B1 SrTe, uniaxial [001] strain of -3%, laterally clamped
functional: PW91
strain energy: 9.496 meV atom⁻¹
uniaxial stress σ (positive in tension): -2.772 GPa

layered CoLiO2
functional: Boltzmann equation in r2SCAN+U
Tr(κ$_{L}$)/3 (r2SCAN, T = 300 K): 30.31 W/m·K
observed: thermal conductivity = 4 W/(m K) (polycrystal, 280 K, steady-state)

Co$_{9}$S$_{8}$ [Fm$\bar{3}$m, #225]
functional: GGA-PBE
total magnetic moment per atom: 0.00 μB/atom

rutile-type NiF$_{2}$
functional: r2SCAN+U
ρ$_{calc}$: 4.80 g/cc
decomposition energy ΔE$_{d}$ (compound minus competing phases): -665 meV atom⁻¹
observed: density = 4.7 g/cm³ (298 K)

SnFe$_{7}$ [Im$\bar{3}$m, #229]
functional: r²SCAN
volume per atom: 12.8 A^3/atom

CsGeI3 [R3m]
functional: at 0 K, r2SCAN+rVV10
max. clamped EO coefficient r$_{ij}$: 65.09 pm/V
n³r^S in the optimum orientation: 1158.9 pm/V
maximum clamped n³r/ε (ε along the applied field): 66.11 pm/V

Ag3Fe5O9 [Cm]
functional: r²SCAN
ρ$_{calc}$: 6.00 g/cc
decomposition energy ΔE$_{d}$ (compound minus competing phases): 84 meV atom⁻¹
E$_{coh}$ per atom: 4.58 eV per atom

cubic antiperovskite Li$_{3}$OCl
functional: GGA-PBE
calculated VBM–CBM gap: 4.84 eV

Ga$_{2}$Y, slab model of the (11$\bar{2}$0) surface, approximately 13 Å thick
functional: r²SCAN
D(E) averaged from about 0.2 eV below to about 0.2 eV above E$_{F}$: 0.537 states/eV per atom

TiNbAl2 [I4/mmm]
functional: GGA-PBEsol
calculated VBM–CBM gap: 0.00 eV

hexagonal LiI
functional: HSE
calculated VBM–CBM gap: 5.49 eV
observed: LiI (P63mc): optical gap = 6.12 eV (film, exciton spectrum)

CuCeOSe [P4/nmm, #129]
functional: GGA-PBE
E$_{form}$: -1.90 eV per atom

InCuFeCr [P4mm, #99], 4 GPa
functional: GGA-PBEsol
remark: not the ground state
unit-cell parameter a: 3.094 Å
length of lattice vector c: 5.689 Å
ρ$_{calc}$: 8.729 g/cc
average nearest-neighbour interatomic distance: 2.523 Å
minimum distance from Cu to its nearest neighbors: 2.501 Å
longest Cu–neighbour distance in the first coordination sphere: 3.094 Å

ZnSnSb2 [I-42d], (110) surface, 8.9 Å film
functional: r²SCAN
surface IP: 4.71 eV

PbY2Te4 [P2/m]
functional: r2SCAN+rVV10
total magnetic moment per atom: 0.00 μB/atom

dreyerite (VBiO$_{4}$)
functional: HSE
calculated VBM–CBM gap: 3.67 eV